DFT results

formula & symmetry & case & method & remark & result & experiment \\
\hline
Rb4Tc6S13 & C2/c & - & r²SCAN & - & hull distance 0.0 meV atom⁻¹; cohesion energy 4.41 eV per atom; ρ 3.92 g cm⁻³ & - \\
monoclinic rubidium holmium thulium telluride (Rb$_{3}$Ho$_{2}$TmTe$_{6}$) & C2/m & - & r²SCAN+rVV10 & - & ΔH$_{f}$ -1.64 eV per atom & - \\
tetragonal calcium cadmium selenide (CaCdSe$_{2}$) & P$\bar{4}$m2 & (112) slab & r²SCAN+rVV10 & - & E$_{surf}$ 0.51 J m-2 & - \\
orthorhombic zirconium tritelluride & Cmcm & - & r²SCAN+rVV10 & - & zz component of the Zr electric-field-gradient tensor in its principal axis system 1.14 ×10²¹ V/m²; zirconium electric field gradient (EFG) asymmetry parameter 0.62; absolute value of eQV_zz/h at the zirconium nucleus 4.85 MHz; highest pure quadrupole resonance frequency of zirconium 1.37 MHz & - \\
monoclinic Sr$_{2}$AgAuPSb & Cm & - & r²SCAN & - & ρ 6.748 g cm⁻³; avg. NN distance r$_{NN}$ 2.860 angstrom; lattice parameter a 18.86 angstrom; lattice parameter b 4.587 angstrom; c lattice constant 7.931 angstrom; interaxial angle β in the conventional cell 114.8 ° & - \\
monoclinic LiVO$_{2}$Cl$_{2}$ & P2$_{1}$ & - & r²SCAN & - & hull distance 33 meV atom⁻¹; cohesion energy 4.50 eV per atom; ρ 2.73 g cm⁻³ & - \\
monoclinic La$_{8}$Ru$_{2}$Rh$_{3}$ intermetallic & C2/m & - & r²SCAN & - & ΔH$_{f}$ -0.49 eV per atom & - \\
film of tetragonal NbP (001) on Mn5Si3-type Y$_{5}$Si$_{3}$ (10$\bar{1}$0) & - & - & r²SCAN+rVV10 & - & shortest interfacial contact distance 2.60 angstrom; work function difference (NbP minus Y$_{5}$Si$_{3}$) 0.0420 eV & - \\
WC-type niobium mononitride & - & - & r²SCAN+rVV10 & - & work of adhesion to sapphire(0001) (r2SCAN+rVV10) 1.42 J m-2; wetting ratio W$_{a}$/W$_{c}$ on α-Al₂O₃(0001) from r2SCAN with rVV10 dispersion 0.22 & - \\
ScHf5N5 & C2/m & - & r²SCAN & - & reflectivity (450 nm) 48 %; reflectivity (550 nm) 56 %; reflectivity (633 nm) 60 %; reflectivity (650 nm) 60 % & - \\
usovite (Ba$_{2}$CaMgAl$_{2}$F$_{14}$) & - & - & r²SCAN & - & r2SCAN E$_{g}$ w/o SOC 8.43 eV & - \\
cubic Sc$_{2}$AsSb & Fd$\bar{3}$m & - & SevenNet-l3i5 (machine-learned potential) & - & shear modulus (VRH average) 28.57 GPa; Hill-averaged Young's modulus 75.43 GPa; highest Gamma-point phonon wavenumber of the calculated cell 217.6 1/cm; relative energy vs. P4/mmm ordering -46.79 meV atom⁻¹; polycrystalline Poisson's ratio ν (Hill average) 0.320; polycrystalline longitudinal sound velocity 4.565 km/s & - \\
hexagonal YCu$_{2}$Sn intermetallic & P6$_{3}$/mmc & - & r²SCAN & - & partial DOS of Y 4d states at E$_{F}$ per eV and Y atom 0.81; partial DOS of Cu 3d states at E$_{F}$ per eV and Cu atom 0.13; partial DOS of Sn 5s states at E$_{F}$ per eV and Sn atom 0.016; partial DOS of Sn 5p states at E$_{F}$ per eV and Sn atom 0.55 & - \\
tetragonal lithium gold oxide (Li$_{3}$AuO$_{3}$) & P4$_{2}$/mnm & n-type carriers & HSE06+SOC & - & S at carrier concentration 1e+18 cm⁻³ and T = 600 K -726 uV/K; S at carrier concentration 1e+19 cm⁻³ and T = 600 K -528 uV/K; S at carrier concentration 1e+20 cm⁻³ and T = 600 K -332 uV/K; S at carrier concentration 1e+21 cm⁻³ and T = 600 K -150 uV/K & - \\
hexagonal SrIrAl$_{9}$ intermetallic & P6$_{3}$/mmc & - & r²SCAN & - & resistivity–mean free path product along the worst axis 21.9 ×10⁻¹⁶ Ω m² & - \\
monoclinic strontium tin silicide (Sr$_{4}$Sn$_{5}$Si$_{2}$) & P2/m & - & r²SCAN & - & ΔH$_{f}$ -0.53 eV per atom & - \\
orthorhombic Zr$_{3}$Sn intermetallic & Cmcm & - & r²SCAN & - & atomic volume 22.3 Å³ per atom & Zr3Sn (Pm-3n): volume 22.31 Å³/atom (diffraction) \\
R-3 Pd20Te7(10-11) on P63/mmc Ti2AlC(0001) & - & - & r²SCAN+rVV10 & - & ideal work of separation 4.40 J m-2; shortest interfacial contact distance 2.55 angstrom; work function difference (Pd$_{20}$Te$_{7}$ minus Ti$_{2}$AlC) 0.14 eV & - \\
Ag3Au3In & P63/m & - & r²SCAN & - & G 27.0 GPa; Young's modulus 75.2 GPa; Poisson's ratio 0.39; ρ 13.6 g cm⁻³; B 117 GPa; elastic anisotropy (universal index) 0.36 & - \\
monoclinic Ge$_{3}$F$_{8}$ (10$\bar{2}$) surface & P2$_{1}$/c & GeF termination above F & r²SCAN+rVV10 & - & E$_{surf}$ 0.19 J m-2 & - \\
monoclinic silver fluoride (Ag$_{5}$F) & Cm & - & r²SCAN & - & real part of the dielectric function at 633 nm -7.4; dielectric loss factor ε″ at 633 nm wavelength 5.7 & - \\
hexagonal cuprous phosphide & P6$_{3}$cm & - & r²SCAN & - & computed energy gap 0.00 eV & - \\
Pd (001)/BaWO$_{4}$ (101) (scheelite structure) stack & - & - & r²SCAN+rVV10 & this method failed a lab check: a work of adhesion's change between two substrates & ideal work of separation 0.71 J m-2; work of adhesion W$_{ad}$ (at most 2γ_metal) 0.71 J m-2; Young contact angle θ$_{Y}$ 132 ° & - \\
Sc6CrS8 & I4/mmm & - & r²SCAN & - & ΔH$_{f}$ -2.00 eV per atom & - \\
amorphous Co62B23Zr9Mo6 & - & - & r²SCAN & a learned potential made the glass & harmonic heat capacity at 100 K 0.212 J/g·K; harmonic heat capacity at 150 K 0.296 J/g·K; harmonic heat capacity at 200 K 0.348 J/g·K; harmonic heat capacity at 250 K 0.381 J/g·K; harmonic heat capacity at 300 K 0.403 J/g·K; harmonic heat capacity at 400 K 0.429 J/g·K & - \\
rhombohedral Er$_{2}$Fe$_{3}$Al intermetallic & R$\bar{3}$m & - & r²SCAN & - & ρ 8.69 g cm⁻³; formation energy ΔE$_{cp}$ relative to the most competing phases 20 meV atom⁻¹; DOS at E$_{F}$ 0.70 per eV per atom & - \\
KRhSe2 & R3m & +1.5% biaxial strain in the (0001) plane & HSE06 & - & atomic volume 23.3 Å³ per atom & - \\
tetragonal calcium gallium nitride (CaGaN) & P4/nmm & (100) slab, a half-occupied layer of CaGaN termination above CaGaN & r²SCAN & - & E$_{surf}$ 1.00 J m-2 & - \\
SrAg2SnSe2S2 & C2 & electrons & HSE06+SOC & - & maximum S²σ/τ at 300 K 2.3 ×10¹⁰ W/(m K² s); maximum S²σ/τ at 600 K 6.0 ×10¹⁰ W/(m K² s); maximum S²σ/τ at 900 K 12 ×10¹⁰ W/(m K² s) & - \\
tetragonal rubidium copper titanium sulfide (Rb$_{2}$Cu$_{2}$TiS$_{4}$) & P4$_{2}$/mcm & - & r²SCAN & - & atomic volume 23.1 Å³ per atom & volume 22.95 Å³/atom (153 K, diffraction) \\
trigonal iron silicide (Fe$_{5}$Si) & P$\bar{3}$m1 & - & r²SCAN & - & largest atomic magnetic moment 2.73 μB; J$_{s}$ 2.12 T; absolute spin polarisation at the Fermi level 48 %; energetic preference for ferromagnetism over the lowest-lying alternative ordering 52 meV per magnetic atom & - \\
Cu3Au-type Pt$_{3}$Sn & - & - & PBEsol & - & density of electronic states g(E) within roughly 0.4 eV on either side of the Fermi level 0.337 states/eV per atom & - \\